First-principles data

We ran DFT-r2SCAN on La2HgC2 (C2/c) and found that its mean atomic volume is 22.6 Å3/atom. We ran DFT-r2SCAN on RbReF6 (R-3m) and found that its mean atomic volume is 16.6 Å3/atom. When intermetallic Nb5Ir (Cmmm) is calculated with DFT (LDA), the mean atomic volume is 16.7 Å3/atom. When the tin zinc selenide SnZn4Se5 (I4/mmm) (at 15 GPa) is calculated with DFT-PBEsol, the mean atomic volume is 17.2 Å3/atom. We ran DFT-r2SCAN on intermetallic Ca3PdZn2 (Pnma) and found that its mean atomic volume is 26.0 Å3/atom. We ran DFT-r2SCAN on intermetallic FeNiIrGa (F-43m) and found that its mean atomic volume is 12.8 Å3/atom. We ran r2SCAN+U on monoclinic iron(III) phosphate (P2_1/c) and found that its mean atomic volume is 13.8 Å3/atom. In experiments on it, the volume is 13.69 Å³/atom (295 K, diffraction). We ran HSE06+D3(BJ) on Hf2SnPtSe8 (P2/m) (+1.2% uniaxial strain along [100]) and found that its mean atomic volume is 23.4 Å3/atom.